Simulation summary

NiPt(BO3)2 in #148 by r2SCAN+U => specific heat cv at 298 K 0.404 kJ/(kg K)
Rb2CrU2Se6 (rubidium chromium uranium selenide) in #12 by r2SCAN+rVV10 => Bader partial charge averaged over Rb sites 0.81 e, Bader partial charge averaged over Cr sites 1.27 e, Bader partial charge averaged over U sites 1.92 e, Bader partial charge averaged over Se sites -1.12 e
DyTmO2(CN2) in P3m1 by r²SCAN => energy offset between the first and second valence bands 0.00 eV
Ti2Fe3Si4 (titanium iron silicide) in #64 by r²SCAN => Ti-3d N(EF) per eV per Ti atom 0.68, Fe-3d N(EF) per eV per Fe atom 0.64, Si-3p N(EF) per eV per Si atom 0.097
CsBiZnTe3 (cesium bismuth zinc telluride) in #63 by r2SCAN+rVV10 => electron mass parallel to the c-axis 0.045 m0, electron effective mass along [100] 0.81 m0
Li2CaMnI6 in R3 by r2SCAN+U+rVV10 => closest Li–I contact distance 2.90 Å, closest Mn–I contact distance 2.90 Å, closest Ca–I contact distance 3.08 Å
NaYbIrH6 (sodium ytterbium iridium hydride) in #216 by HSE06 => theoretical E_gap 1.72 eV
SrAu2Al3 intermetallic in #12 by r²SCAN => spectral width of the hyperbolic regime 0.00 eV, mean imaginary dielectric constant ε₂ due to interband transitions at wavelengths of 800 to 2500 nm 37
Ir2Ga5 intermetallic in #15 by r²SCAN => Ir-5d N(EF) per eV per Ir atom 0.17, Ga-4s N(EF) per eV per Ga atom 0.031, Ga-4p N(EF) per eV per Ga atom 0.10
Fm-3m PbS(110) on P3121 B2O3(01-11) by r2SCAN+rVV10 => work of interfacial separation 0.324 J m⁻², smallest cross-interface atomic separation 2.08 Å, interface dipole (ID) -0.583 eV
Mn2AlGe (manganese aluminum germanide) in #139 by r²SCAN => density ρ 6.29 g/cm3, decomposition energy (negative if stable) 33 meV atom⁻¹, cohesive energy per atom 3.69 eV atom⁻¹, N(EF) 0.53 per eV per atom
RbNa2TmF6 (rubidium sodium thulium fluoride) in #146, Ba_Rb defect by r2SCAN with HSE06 band edges (remark: further charges may be stable; 4f levels left out) => trap level Et − Ev (0/+1) 7.29 eV, trap depth Ec − Et (0/+1) 1.24 eV
LaCo6Sn4 intermetallic in #187 by r²SCAN => DOS at EF with SOC 0.35 per eV per atom
Aurivillius-phase Bi2W2O9 in #60 by r²SCAN => density ρ 8.73 g/cm3, decomposition energy (negative if stable) -4 meV atom⁻¹, cohesive energy per atom 5.54 eV atom⁻¹
Mn2CoPt8 in C2/m by r²SCAN => worst-axis ρ0λ 19.9 ×10⁻¹⁶ Ω m², transport spin polarisation 5 %
LiHSeO3 in P212121 by r²SCAN (remark: signs depend on the cell's orientation) => purely electronic Pockels coefficient r63 -0.21 pm/V, purely electronic Pockels coefficient r41 -0.19 pm/V, purely electronic Pockels coefficient r52 -0.21 pm/V
Fe2AlB2 MAB phase, double counting: fixed, bands: r2scan, kelvin: 600 by r2SCAN+DMFT at 600 K with a fixed double counting => magnetic-ion share of the DMFT DOS at the gap edge where that share is smaller (0 if gapless or if a wide band sets the gap) 0.00 %
alpha-LiIO3, r2SCAN-optimized structure by r2SCAN with spin-orbit coupling, by independent particles and with the shift to HSE06's gap => ion-clamped dielectric constant 3.69; vs experimental value: electronic permittivity = 3.06 (along c, measured optical dielectric tensor)
C28H8F10S4 in #2 by r2SCAN+rVV10 => bulk elastic modulus 17 GPa
(0 0 1) C9H10AgNO3 surface in #4, terminated by 2 H, with O beneath, from the bulk band edges by r2SCAN+rVV10 => surface ionization energy 5.23 eV
alpha-PbO2-type SnO2, Ga_Sn defect by HSE06 (remark: further charges may be stable) => trap level Et − Ev (-1/0) 1.09 eV, trap depth Ec − Et (-1/0) 2.04 eV
ordered ZnSn0.5Ge0.5As2 in #82 by r²SCAN => shear modulus 39 GPa, Young's modulus E 98 GPa
VOSe in P3m1 by r2SCAN+rVV10 => single-layer total magnetization 1.16 μB per formula unit, layer height h from lowest to highest nucleus 2.48 Å, layer strain upon isolation from the bulk -0.2 %, bulk layer spacing d 5.47 Å, minimum interatomic separation between neighbouring layers 3.50 Å
a-Ti56Zr32Al12 by r²SCAN (remark: a learned potential made the glass; some cells are partly ordered) => density ρ 5.16 g/cm3
CuAl intermetallic in #51, (1 0 1) surface, Al-terminated, with Cu beneath by r²SCAN => surface relaxation Δz of the outer Al atoms (relative to the slab center, outward positive) -0.09 Å
HfO2 in Pca21, Sc on Hf's site next to Ti on Hf's site by PBE0 (remark: the host may rearrange around Sc_Hf–Ti_Hf(+1)) => trap level Et − Ev (0/+1) 0.98 eV
Cu2ZnSiSeS3 in #8 by an optimally tuned hybrid (PBE-based) => tuned amount of Fock exchange in the short range 26.3 %, spread of the Wannier function used for tuning 0.72 Å²
Ru3Ir in Pmm2 by GGA-PBEsol => N(E) within ~0.2 eV of EF 0.789 states/eV per atom, average vF 5.931 10⁵ m/s
alpha-quartz GeO2 in P3121, F on O's site next to a vacancy of O by HSE06 (remark: F_O–v_O(+3) may not be converged) => pair binding energy (Fermi level at the host's own trapped hole's level, isolated defects minus complex) -0.45 eV
Cs3CdCl5 (cesium cadmium chloride) in #140 by r2SCAN+rVV10 => one-dimensional r.m.s. amplitude of vibration of cesium atoms at 298 K 0.172 Å, one-dimensional r.m.s. amplitude of vibration of cadmium atoms at 298 K 0.162 Å, one-dimensional r.m.s. amplitude of vibration of chlorine atoms at 298 K 0.194 Å
tetragonal LaBiOS2, free holes by r2SCAN with spin–orbit coupling (remark: The undoped crystal's own electrons and holes change the coefficient by 10 μV/K or more up to 10¹⁸ per cm³ at 600 K and up to 10¹⁹ at 900 K, and the second set's often at heavier doping and lower temperature too. Those values, of which some even have their sign reversed, hang on the gap, and on giving electrons and holes the same relaxation time. r2SCAN usually makes a gap too narrow. HSE06 gives these bands a gap of 0.68 eV) => thermopower S with 1e+18 carriers/cm³ at 600 K 175 μV/K, thermopower S with 1e+19 carriers/cm³ at 600 K 356 μV/K, thermopower S with 1e+20 carriers/cm³ at 600 K 172 μV/K, thermopower S with 1e+21 carriers/cm³ at 600 K 65 μV/K
crystalline V3Ta on top of Al2O3, interfacial oxygen 7 nm⁻² by r²SCAN (remark: a learned potential made the glass; this method failed its lab check) => metal gate effective work function 4.223 eV